ScCaRbBr₆ [P-31c, no. 163] by r²SCAN+rVV10 => hull distance 23 meV per atom, E_coh 3.87 eV/atom, D_calc 3.35 g/cc
LaGaO₃ (lanthanum gallium oxide) [Imma, no. 74] by r2SCAN => bulk modulus 186 GPa [measured: LaGaO3 (Pnma): bulk modulus = 172 GPa (isothermal equation of state from diffraction to 2.2 GPa)]
InCoFeTi [F-43m, no. 216] by r2SCAN => elastic stiffness C11 210 GPa, elastic stiffness C12 94.1 GPa, elastic stiffness C44 91.1 GPa
BaMn₂As₂ (barium manganese arsenide) [I4/mmm, no. 139] by r²SCAN+D3 (remark: in its own antiferromagnetic order) => magnetic moment per atom 0.0 μB/atom
AuCl₃ (auric chloride) [P2₁/c, no. 14] by GW (G0W0 from r²SCAN) => strong-absorption onset (α = 10 μm⁻¹) 3.514 eV, reflectance (589 nm) 13.89 %, index of refraction at 589 nm 2.188, extinction coefficient k at 589 nm 0.000, index of refraction at 193 nm 1.555, extinction coefficient k at 193 nm 1.245
Sc2S3 [R-3m] by MS2 => 50th-percentile optical transition energy 4.981 eV
GaZr₃N [Cmcm, no. 63] by r2SCAN => ωp 3.8 eV, r.m.s. band velocity at the Fermi level 0.43 ×10⁶ m/s, electronic density of states N(EF) for both spin directions 0.52 per eV per atom, total e–ph coupling constant 0.40, transport EPC parameter 0.45, λtr-weighted median phonon energy 20 meV
Cr23C6-type Fe23B6 [Fm-3m] by r2SCAN (remark: metallic, and in good metals electrons carry most of the heat) => ratio of bulk modulus to shear modulus 2.10, longitudinal speed of sound 6.50 km/s, sound velocity vT (shear mode) 3.51 km/s, Debye sound velocity vD 3.92 km/s, characteristic Debye temperature Θ 533 K, amorphous limit of the lattice thermal conductivity 1.6 W/m·K